Measurements on ZnSe (F-43m, 8 atoms per cell, X-ray powder diffraction) yield a cell volume of 182 Å³.

By experiment, one obtains for PbSe2O5 (P21/c, 32 atoms per cell, 295 K, diffraction) a cell volume of 498.5 Å³.

Measurements on KBC9N3F5 (P21/c, 76 atoms per cell, 123 K, diffraction) yield a cell volume of 1113 Å³.

By experiment, one obtains for KB3H8 (P21/m, 24 atoms per cell, 221 K, diffraction) a cell volume of 240.3 Å³.

Measurements on SrC2 (I4/mmm, 6 atoms per cell, diffraction) yield a cell volume of 114.5 Å³.

By experiment, one obtains for TlI (Pm-3m, Z = 1, diffraction) a cell volume of 73.98 Å³.

By experiment, one obtains for Ni3Te2MoO10 (P212121, Z = 4, 293 K, diffraction) a cell volume of 884.1 Å³.

Measurements on As3Pb5ClO9 (P63/m, 36 atoms per cell, 298 K, diffraction) yield a cell volume of 649.1 Å³.